DFT results

* sodium lithium protactinium selenide (Na3LiPa2Se6) (space group C2/m, monoclinic): r2SCAN+rVV10 formation energy -1.6 eV atom⁻¹
* B1 CeSb: r2SCAN+rVV10 formation energy -1.4 eV atom⁻¹; vs experimental value: formation enthalpy = -252 kJ/mol (calorimetry)
* Zr2PtAuAl2 (space group P-6m2): DFT-r2SCAN formation energy -0.8 eV atom⁻¹
* AlGeScSe (space group I-4m2, tetragonal): DFT-PBEsol formation energy -0.7 eV atom⁻¹
* calcium nickel gold arsenide (CaNiAu5As3) (space group Pm, monoclinic): DFT-r2SCAN formation energy -0.3 eV atom⁻¹
* yttrium indium arsenide (Y10In3As3) (space group P-62m, hexagonal): DFT-r2SCAN formation energy -0.9 eV atom⁻¹
* calcium gold hydride (CaAuH3) (space group R3m, rhombohedral): RPA@r2SCAN formation energy -0.2 eV atom⁻¹
* TlLiZnS2 (space group I-4m2): SCAN+rVV10 formation energy -0.9 eV atom⁻¹